When GaBAs2 (P-4m2) ((001) in-plane biaxial strain of +2.4%) is calculated with PBE, the volume is 19.2 Å³ per atom.
When TlAlF4 (I4/mcm) is measured, the volume is 14.11 Å³/atom (diffraction). We ran r2SCAN on TlAlF4 (I4/mcm) and found that its volume is 13.7 Å³ per atom.
When LiCuTe (P63mc) is calculated with r2SCAN+rVV10, the volume is 18.5 Å³ per atom.
When NbFe3Co4 (Im-3m) is calculated with r2SCAN, the volume is 12.2 Å³ per atom.
Experiment gives unstrained BaS (Fm-3m) a volume of 32.58 Å³/atom (diffraction). We ran revPBE on rock-salt BaS (Fm-3m) ((111) in-plane biaxial strain of +1.5%) and found that its volume is 34.9 Å³ per atom.
When Sr2NH (R-3m) is calculated with PBEsol, the volume is 19.2 Å³ per atom.
We ran r2SCAN0 on MgBeF4 (I41/a) and found that its volume is 8.8 Å³ per atom.
When K3Bi4Se8 (R-3m) is calculated with r2SCAN+rVV10, the volume is 31.4 Å³ per atom.